Calculated properties

- BaMgSi (P4/nmm, #129): r²SCAN absorption of a small sphere in water (400 to 700 nm) 11 μm²/μm³, absorption of a small sphere in water (700 to 1350 nm) 1.7 μm²/μm³
- CaPtP (I41md): r²SCAN resistivity times mean free path along worst axis 47.9 ×10⁻¹⁶ Ω m²
- half-Heusler TiPtSn (F-43m): r²SCAN (remark: signs depend on the cell's orientation) Pockels coefficient (r41) -1.36 pm/V
- HfCo2Si2(101) slab (I4/mmm, #139), Si-terminated, with Co beneath: r²SCAN surface energy 2.67 J/m²
- Li3NdHo2Te6 (C2/m, #12): r2SCAN+rVV10 distance to the next valence band 0.00 eV
- CuCoS4 (P2/m, #10): r²SCAN mean interband ε2 from 800 to 2500 nm 14
- Sc2Zr2BiSb (I4mm, #107), antimony-121 Mössbauer spectra: r²SCAN isomer shift against InSb (Sb) 2.14 mm/s, quadrupole coupling (Sb) 0.72 mm/s, field gradient Vzz (Sb) -1.63 ×10²¹ V/m², field gradient's asymmetry (Sb) 0.00
- Fm-3m Cs2PbCl6(100) on Fm-3m Cs2SnCl6(100), fit 3: r2SCAN+rVV10 work of separation 0.570 J/m², shortest distance across 3.64 Å, interface dipole 0.0733 eV
- Ca2Pt4GaAl3 (P-4m2, #115): r²SCAN plasma frequency 4.71 eV, rms Fermi velocity 5.58 ×10⁵ m/s, resistivity times mean free path 13.4 ×10⁻¹⁶ Ω m², lowest plasma frequency 3.60 eV, highest plasma frequency 5.17 eV, resistivity times mean free path along best axis 10.8 ×10⁻¹⁶ Ω m²
- L12 ZrPt3(110) slab, terminated by half a layer of Pt, with ZrPt beneath: r²SCAN surface energy 2.28 J/m²
- SrCuSeF (P4/nmm, #129), -1.5% biaxial strain in the (001) plane: HSE06 computed band gap 2.57 eV; vs experiment: SrCuSeF (P4/nmm): band gap = 2.8 eV (film, UV-vis-NIR optical transmission)
- CsGeI3 (R3m, #160), on the r2SCAN+rVV10 structure: LC-ωPBE computed least direct gap 4.85 eV; vs experiment: band gap = 1.6 eV
- C6H5N2Cl (P-1, #2): HSE06 computed band gap 3.51 eV
- Gd3OsO7 (Amm2): r²SCAN magnetic moment 0.64 μB per atom
- K2Tl(CO3)2 (C2/m): r²SCAN states at Fermi level with spin-orbit coupling 0.09 per eV per atom
- Rh3Ge5 (P2_1/c, #14): r²SCAN volume 16.3 Å³ per atom